[r²SCAN+U] AgCu₃Ni₄O₁₂ (space group No. 204): volume per atom = 9.3 Å³ per atom
[r²SCAN+rVV10 with HSE06 band edges] Cd(0001) on HfO2(100) (polar orthorhombic hafnia structure): n-type SBH = 1.42 eV
[r²SCAN with HSE06 band edges] Ga₅As₃S₃ (space group No. 25), Pm_Ga defect, 2g position, fractional coordinates 0, 0.35, 0.03, growth environment where the defect forms most readily: defect formation energy at the valence band maximum (q = 0) = 1.29 eV, defect formation energy at the valence band maximum (q = -2) = 5.22 eV
[r²SCAN+rVV10] LaAuSnS (space group No. 166): average Bader volume of La = 22.1 Å³, average Bader volume of Au = 30.8 Å³, average Bader volume of Sn = 24.5 Å³, average Bader volume of S = 29.4 Å³
[r²SCAN+rVV10] Ba3InN (space group P-1): volume per atom = 37.9 Å³ per atom
[r²SCAN with HSE06 band edges] Föppl-structure Li₂O₂, Hᵢ defect, equilibrated with the crystal's decomposition phases: defect formation energy at the valence band maximum (q = +1) = 1.23 eV, defect formation energy at the valence band maximum (q = 0) = 1.55 eV, defect formation energy at the valence band maximum (q = -1) = 2.79 eV
[r²SCAN with HSE06 band edges] AcSF (space group No. 129): n-type doping limit below the CBM = -1.27 eV
[HSE06] BaZrO₃ (space group No. 148): theoretical Eg (direct) = 5.97 eV, theoretical band-gap energy (incl. SOC) = 5.88 eV [measured: BaZrO3 (cubic perovskite, Pm-3m): smallest direct gap 5.3 eV (Gamma-Gamma), band gap 4.74 eV (UV-visible transmittance)]
[r²SCAN] HgTl₂F₂ (space group No. 139): length of lattice vector a = 4.205 Å, c = 14.13 Å, density ρ = 8.602 g/cm^3, mean NN distance = 2.752 Å, average distance from F to its 4 nearest neighbors = 2.525 Å
[r²SCAN] Sr2Pt6AlP (space group R-3m): Im ε_inter at ħω = 0.5 eV = 61, Im ε_inter at ħω = 0.75 eV = 36, Im ε_inter at ħω = 1 eV = 24, Im ε_inter at ħω = 1.25 eV = 18, Im ε_inter at ħω = 1.5 eV = 16, Im ε_inter at ħω = 2 eV = 17
[r²SCAN] ZnGa2SiAs4 (space group I-42m), (101) surface, ending in half a plane of Zn over As: surface energy = 0.95 J/m²
[r²SCAN] Ba2LaRuO6 (space group P-1) (remark: not the ground state): length of lattice vector a = 6.020 Å, lattice constant b = 6.025 Å, c = 6.059 Å
[r²SCAN+rVV10] Na2MgGeBr6 (space group R3): distance to the convex hull = 44 meV per atom, atomization energy per atom = 3.06 eV atom⁻¹, density ρ = 3.74 g/cm^3
[r²SCAN] VRhIr (space group No. 63): stiffness coefficient c11 = 427 GPa, stiffness coefficient c12 = 213 GPa, stiffness coefficient c13 = 262 GPa, stiffness coefficient c22 = 448 GPa, stiffness coefficient c23 = 215 GPa, stiffness coefficient c33 = 398 GPa
[r²SCAN] ordered Ge₀.₅Si₂.₅N₄ (space group No. 216), under an applied pressure of 2 GPa (remark: without LO-TO splitting): highest phonon wavenumber at q = 0 (without LO–TO splitting) = 998 cm⁻¹
[r²SCAN+U+rVV10] RbK₂TiCl₆ (space group No. 1): average electron effective mass = 24.00 mₑ
[r²SCAN + SOC] KBaScCl₆ (space group No. 163): valence-band spin splitting = 0.00 meV, coefficient α of the SOC-induced valence-band spin splitting = 0.00 eV Å, conduction-electron spin splitting = 0.00 meV, conduction-band spin-splitting coefficient α = 0.00 eV Å
[r²SCAN] Ti₂WAl (space group No. 225): bare conduction-electron plasma energy Ep = 3.58 eV, lowest plasmon frequency = 18.86 eV, αs (opaque sample) = 41 %, T_vis of a 10 nm film = 19 %, mean interband ε″ (800–2500 nm) = 37
[r²SCAN+rVV10 and r²SCAN] ordered InAs₀.₇₅P₀.₂₅ (space group No. 215): peak electromechanical coupling k² of the shear thickness mode = 0.1 %, maximum e31,f = 0.06 C/m2, maximum energy harvesting figure of merit = 0 GPa
[r²SCAN] rutile VO2 (space group P42/mnm), +1% uniaxial strain along [110]: magnetic moment = 0.33 Bohr magnetons per atom
[HSE06] YScF6 (space group Fm-3m): theoretical lowest direct bandgap = 9.324 eV
[r²SCAN+U] clinopyroxene NaCrGe₂O₆, calculated at 300 K: cutoff frequency for 50% of the phonon heat transport in 100 nm grains = 85 cm⁻¹, cutoff frequency for 90% of the phonon heat transport in 100 nm grains = 261 cm⁻¹
[r²SCAN+U+rVV10] HgMnCl₆ (space group No. 166): ΔE to next VB (same spin) = 0.00 eV
[vdW-DF3-opt2] YAuIn5 (space group P4/mmm): electronic DOS in a window of about ±0.2 eV centered on the Fermi energy = 0.445 states/eV per atom